DFT results

compound, space group, theory, result, observed
EuC2, C2/c, r2SCAN, mean Bader basin volume (Eu) 18.5 Å³; mean Bader basin volume (C) 16.1 Å³, -
delafossite copper gallium oxide, No. 166, DD-r2SCANH with spin-orbit coupling, theoretical band gap 2.9 eV, "band gap 2.55 eV (powder, optical absorption)"